Computed values

| compound | space group | case | method | remark | result | experiment |
|---|---|---|---|---|---|---|
| cubic yttrium(III) oxide | - | - | DFT-LDA | - | incompressibility 160 GPa | bulk modulus 147 GPa (C-type cubic bixbyite, powder, high-pressure XRD) |
| Ba2CeAlS5 | Cmc21 | - | r2SCAN+rVV10 | - | electron effective mass along [100] 0.42 m₀; c-axis electron effective mass 0.55 m₀; electron effective mass me* along the b direction 1.3 m₀ | - |
| triclinic Mg2O5Y2 | P-1, triclinic | - | r2SCAN meta-GGA | - | volume per atom 12.5 Å³/atom | - |
| triclinic S2SeTe3Zn6 | P1, triclinic | under 1 GPa pressure | r2SCAN meta-GGA | - | direction-averaged hole mass mh (harmonic mean) 0.329 m₀ | - |
| film of cubic TmAu(110) on cubic TiW(110) [bcc (110)] | - | - | r2SCAN+rVV10 | - | work of separation W_sep 3.03 J/m^2; minimum interfacial distance 2.74 angstrom; contact potential difference (CPD) -1.18 eV | - |
| orthorhombic In3Pt2ScTi2 | Amm2, orthorhombic | - | r2SCAN meta-GGA | - | 5s orbital population per In atom (occupied states) 1.1; normalized first moment of the occupied In 5s projected density of states about EF -6.24 eV; 5p orbital population per In atom (occupied states) 2.4; normalized first moment of the occupied In 5p projected density of states about EF -3.29 eV | - |
| cadmium germanium phosphide chalcopyrite | - | inner-shell 3d5/2 electrons of Cd atoms | HSE06 hybrid DFT | - | EB measured from E_VBM 401.97 eV | - |
| La4CuAlAs2F2 | P63/mmc | - | r2SCAN meta-GGA | - | magnetization M 0.00 μB per atom | - |
| rhombohedral C4CaMg3O12 (11-23) surface | R32, rhombohedral | O-terminated, with 2 O, O and Ca beneath, from the bulk band edges | r2SCAN meta-GGA | - | surface IP 6.95 eV | - |
| chalcopyrite silver gallium diselenide | I-42d, tetragonal | V_{Se} center | DD-RSH-CAM | - | trap level Et − Ev (2+/0) 0.81 eV; trap depth Ec − Et (2+/0) 1.08 eV; trap level Et − Ev (0/-) 1.51 eV; trap depth Ec − Et (0/-) 0.38 eV | - |
| Co60B35W5 glass | - | - | r2SCAN meta-GGA | a learned potential made the glass | mass density (ρ) 8.837 g cm⁻³; formation energy per atom (E_form) -0.022 eV/atom | - |
| rhombohedral Rh4ScSn2 | R-3m, rhombohedral | - | r2SCAN meta-GGA | - | reflectance dip wavelength 480 nm; reflectance at the dip 41 % | - |